Compound & Symmetry & Case & Method & Remark & Result & experiment \\
\hline
MgTi & #59 & - & r2SCAN & - & Fermi-level DOS projected onto Ti 3d orbitals (per eV per Ti atom) 0.70 & - \\
MgTe & P63/m & at 300 K & r²SCAN+rVV10 & - & v_median of heat carriers along the axis of largest κ 1.2 km s⁻¹; median lifetime of phonons carrying heat along the best-conducting direction 13 ps & - \\
Ti4AuCu & #123 & - & PBEsol & - & bulk modulus 142 GPa & - \\
Ag3CuBr8 & #166 & at a pressure of 2 GPa & LDA & - & average volume per atom 22.6 Å^3/atom & - \\
Mo2SeTe3 & Pm & +1.5% uniaxial strain along [100] & r²SCAN+D3(BJ) & without LO-TO splitting & highest optical phonon frequency at Γ 315 1/cm & - \\
NaHg6F12 & #148 & - & r2SCAN & - & lightness (L*) 17; CIE 1976 a* coordinate -3; color parameter b* -15; CIELAB chroma C* 15 & - \\
CsGa3 & I-4m2 & electrons & HSE06 with spin–orbit coupling & - & maximum PF/τ at 900 K with a Seebeck coefficient of at least 100 μV/K in magnitude 49 ×10¹⁰ W/(m K² s) & - \\
La3Ni4Ga2 & #12 & (010) face, 6.3 Å thick film & HSE06 & - & computed bandgap 0.00 eV & - \\
Cu2V2O7 & #12 & - & r2SCAN & - & average volume per atom 13.2 Å^3/atom & Cu2V2O7 (Fdd2): volume = 12.71 Å³/atom (diffraction) \\
lithiowodginite (LiTa3O8) & - & Ta_Li center, in the growth environment that most promotes this defect & r²SCAN with HSE06 band edges & further charges may be stable & formation energy in the +4 charge state with the Fermi level at the valence band maximum -14.94 eV; formation energy in the +3 charge state with the Fermi level at the valence band maximum -10.94 eV; formation energy in the +2 charge state with the Fermi level at the valence band maximum -6.89 eV & - \\
LSO(11-1) (C2/c) on a Ba4As2O(101) (I4/mmm) substrate & - & - & r²SCAN+rVV10 & - & work of separation W_sep 1.32 J m⁻²; shortest nearest-neighbor distance across the interface 2.44 Å; dipole potential step across the interface 0.79 eV & - \\
Sc3NiIr2 & #164 & - & r2SCAN & - & density of states at the Fermi level 0.45 per eV per atom & - \\